First-principles data

crystal, symmetry, system, method, result, expt.
La2FeO5, "Pnma, orthorhombic", -, HSE06 hybrid DFT, computed energy gap 0.78 eV, -
CrNiP, "P-62m, hexagonal", -, r2SCAN meta-GGA, total magnetic moment per atom 1.01 μB/atom, "CrNiP (Pnma): saturation moment per atom = 0.272 μB (polycrystal, 4.2 K, SQUID magnetometry)"
Hf6Sn2Ge, "P-62m, hexagonal", -, r2SCAN meta-GGA, bulk elastic modulus 129 GPa, -
YGaSn, "P3m1, trigonal", -, r2SCAN meta-GGA, electron occupation of the 4d subshell per yttrium atom 2.1; DOS-weighted average of E − EF over occupied Y 4d states -2.71 eV; electron occupation of the 4s subshell per gallium atom 1.1; DOS-weighted average of E − EF over occupied Ga 4s states -7.27 eV; electron occupation of the 4p subshell per gallium atom 2.2; DOS-weighted average of E − EF over occupied Ga 4p states -3.68 eV, -
MgMnVS4, "Imm2, orthorhombic", -, r2SCAN meta-GGA, √⟨u_a²⟩ of V at 298 K 0.087 Å; rms displacement u_rms of V along [010] at T = 298 K 0.091 Å; r.m.s. amplitude of thermal vibration of V along the c-axis at T = 298 K 0.093 Å; √⟨u_a²⟩ of S at 298 K 0.095 Å; rms displacement u_rms of S along [010] at T = 298 K 0.098 Å; r.m.s. amplitude of thermal vibration of S along the c-axis at T = 298 K 0.103 Å, -
zinc-blende InP, F-43m, Be on In's site next to P on In's site, r2SCAN meta-GGA, binding energy of the complex (energy cost of separating the pair) for Be_In^{-1} + P_In^{+2} → (Be_In–P_In)^{+1} 0.47 eV; binding energy of the complex (energy cost of separating the pair) for Be_In^{-1} + P_In^{+1} → (Be_In–P_In)^{0} 0.33 eV; binding energy of the complex (energy cost of separating the pair) for Be_In^{-1} + P_In^{0} → (Be_In–P_In)^{-1} 0.14 eV, -
Na3GaF6, "R-3, rhombohedral", -, r2SCAN meta-GGA, me* (∥ ab) 0.58 mₑ; electron effective mass along the c axis 0.57 mₑ, -
Na4CdGe2Se6, "C2, monoclinic", -, r2SCAN meta-GGA, average Na Bader charge 0.86 e; average Cd Bader charge 0.92 e; average Ge Bader charge 0.81 e; average Se Bader charge -1.00 e, -
In6GaBi, "P4/mmm, tetragonal", "neutral Bi-on-Ga antisite defect (Bi_Ga), 32-site supercell", r2SCAN meta-GGA, density of states N(E) averaged over approximately EF ± 0.4 eV 0.473 states/eV per atom, -
"LaOS (110) (Cmce) on a KTbS2 (0001) (R-3m) substrate, lattice match 2", -, -, r2SCAN+rVV10, work of separation 0.823 J m-2; minimum interfacial distance 2.56 Å; interfacial dipole energy 1.94 eV, -
BaMg2OsH8, "P4_2/mmc, tetragonal", -, HSE06 hybrid DFT, computed direct band gap 3.49 eV; computed Eg^SOC 3.23 eV; computed smallest direct gap including spin–orbit coupling (SOC) 3.27 eV, -
BiSb24As7S48, "Cm, monoclinic", -, r2SCAN+D4, shear modulus G 15 GPa; Young's modulus of elasticity 37 GPa, -